CaNbO3 in P-1, #2 was studied in DFT (r2SCAN), where its bulk modulus equals 139 GPa. Within r2SCAN+U, K2CoP4O12 in Cc is found to have a bulk modulus of 40 GPa. calcite-type manganese(II) carbonate was studied in r2SCAN0, Reuss's bound, as under hydrostatic pressure, where its bulk modulus equals 112 GPa. In the lab, MnCO3 (R-3c) shows a bulk modulus of 108 GPa (compression equation of state). Within PET-OMAD-S (machine-learned potential), ZrHg2Sb in I-4m2, #119 is found to have a bulk modulus of 90 GPa. Within DFT (r2SCAN), HfSn3O8 in Cmmm, #65 is found to have a bulk modulus of 212 GPa. calcite-type cadmium(II) carbonate was studied in revPBE, Reuss's bound, as under hydrostatic pressure, where its bulk modulus equals 75 GPa. When it is measured, the bulk modulus is 97 GPa (calcite structure, powder, 300 K, high-pressure energy-dispersive XRD). Within DFT (r2SCAN), ScPd2Au in Pmmn, #59 is found to have a bulk modulus of 152 GPa. CdIn2SiN4 in I-42m was studied in PET-OMat-S (machine-learned potential), where its bulk modulus equals 138 GPa. PtAuPdCu3 in I4/mmm, #139 was studied in PET-OMat-S (machine-learned potential), where its bulk modulus equals 161 GPa. Sc3BeB3S in P3m1, #156 was studied in DFT (r2SCAN), where its bulk modulus equals 144 GPa. Sr2NiZn2 in C2/m, #12 was studied in DFT (r2SCAN), where its bulk modulus equals 34 GPa. Within DFT (r2SCAN), Ti3VGa2C2 in P3m1 is found to have a bulk modulus of 158 GPa. Within DFT (r2SCAN), CaFeNiP2 in I-4m2, #119 is found to have a bulk modulus of 69 GPa. Within r2SCAN+rVV10, Nb2PdS6 in C2/m, #12 is found to have a bulk modulus of 46 GPa. ZnMnAl4Se8 in P-4, #81 was studied in r2SCAN+rVV10, where its bulk modulus equals 44 GPa. SrMg4Pd2 in P42/mnm, #136 was studied in DFT (r2SCAN), where its bulk modulus equals 54 GPa. ordered Hf0.5Zr0.5O2 in Cmmm, #65 was studied in DFT (PBEsol), where its bulk modulus equals 220 GPa. ScCr8Ti7F48 in P-1 was studied in r2SCAN+U, where its bulk modulus equals 28 GPa. Within PET-OMAD-S (machine-learned potential), stannite copper cadmium tin selenide in I-42m, #121 is found to have a bulk modulus of 60 GPa. Nb (niobium metal) in Im-3m, #229 was studied in AM05, where its bulk modulus equals 182 GPa. In experiments on Nb (Im-3m), the bulk modulus is 170.3 GPa (bcc). Within DFT (r2SCAN), BeAl2SiN4 in I-42m is found to have a bulk modulus of 219 GPa. Co2PtPd in Pmmm was studied in EAM (force field), where its bulk modulus equals 222 GPa. Sr5Fe5O14 in Pmmm, #47 was studied in DFT (r2SCAN), where its bulk modulus equals 150 GPa. Ba5YC6 in C2/m was studied in MACE-MPA-0 (machine-learned potential), where its bulk modulus equals 42 GPa. SrYIn2 in P4/mmm, #123 was studied in DFT (r2SCAN), where its bulk modulus equals 43 GPa. Within DFT (r2SCAN), La2Ru3IrGe4 in P-4m2, #115 is found to have a bulk modulus of 128 GPa. Within PET-MAD-S 1.6+D3(BJ) (machine-learned potential), BaScLiTe3 in P21/m, #11 is found to have a bulk modulus of 36 GPa. BiAsSe3 in R3m was studied in r2SCAN+rVV10, where its bulk modulus equals 37 GPa. Within DFT (r2SCAN), Zr2AgAl in P4/mmm is found to have a bulk modulus of 109 GPa. α-thorium dicarbide was studied in DFT (r2SCAN), where its bulk modulus equals 124 GPa. Within PET-OMat-S (machine-learned potential), TlGeI3 in R-3, #148 is found to have a bulk modulus of 6 GPa. Within r2SCAN+rVV10, BaHI (barium hydride iodide) in P4/nmm, #129 is found to have a bulk modulus of 30 GPa.